Tm4IrHg3 [P4/mmm] by DFT-r2SCAN => V/N 22.6 Å³/atom
double perovskite cesium sodium scandium chloride by DFT-r2SCAN => net magnetic moment μ 0.00 μB per atom
orthorhombic hafnium trialuminide [No. 69] by PET-OMAD-S (machine-learned potential) => V/N 16.9 Å³/atom
tetragonal sodium mercury oxide (Na2HgO2) [No. 139] by DFT-PBEsol => Hill-averaged shear modulus GH 23.67 GPa, isotropic Young's modulus in the Voigt–Reuss–Hill (VRH) scheme 60.86 GPa, elastic constant C11 75.70 GPa, elastic constant C12 18.83 GPa, elastic constant C13 23.22 GPa
monoclinic lithium gold oxide (LiAuO2) [No. 12] by r2SCAN+rVV10 => density ρ 8.89 g/cm^3, cohesive energy 3.75 eV per atom
hexagonal YSeH [No. 187], +1.6% uniaxial strain along [11-20] by PBEsol on HSE06 bands + spin-orbit coupling => orientation-averaged electron mobility at room temperature 361.9 cm²/Vs, electron mobility along the stress direction at room temperature 437.1 cm²/Vs, mean transverse electron mobility (⊥ to the loading axis, 300 K) 324.3 cm²/Vs, 300 K hole mobility μp, avg. over crystal directions 426.7 cm²/Vs, μh along the stress axis at room temperature 565.4 cm²/Vs, average hole mobility perpendicular to the stress at room temperature 357.4 cm²/Vs
β-manganese(II) pyrovanadate [No. 12], +2.4% uniaxial strain along [010] by SCAN => largest atomic spin magnetic moment 4.353 μB [expt.: unstrained Mn2V2O7 (alpha, triclinic, P-1): ordered moment = 5.19 μB (single crystal, for Mn, 4 K, single-crystal neutron diffraction refinement)]
monoclinic thallium platinum selenide (Tl2Pt3Se4) [No. 10] by DFT-HSE06 => calculated bandgap energy 0.77 eV
rhombohedral Li3IrSn intermetallic [No. 160] by DFT-r2SCAN => E_form -0.34 eV per atom
cubic VCo3 intermetallic [No. 225] by DFT-r2SCAN => maximum magnetic moment on an individual atom 2.02 μB, magnetization 1.30 T, magnitude of the spin polarization at the Fermi level 48 %, magnetic energy difference ΔE = E_other − EFM (lowest-energy other order) 28 meV per magnetic atom
Mg4NiAg3Sb4 [P-43m] by DFT (LDA) => V/N 20.6 Å³/atom
Ru2Si [Pnma], +2% biaxial strain in the (100) plane by DFT-r2SCAN => lattice parameter a 5.169 Å, unit-cell parameter b 4.087 Å, cell length c 7.536 Å, density ρ 9.604 g/cm^3, average nearest-neighbor distance ⟨dNN⟩ 2.464 Å, shortest Ru–neighbor distance in the first coordination shell 2.461 Å [expt.: unstrained Ru2Si (Pnma): density = 9.749 g/cm³ (X-ray)]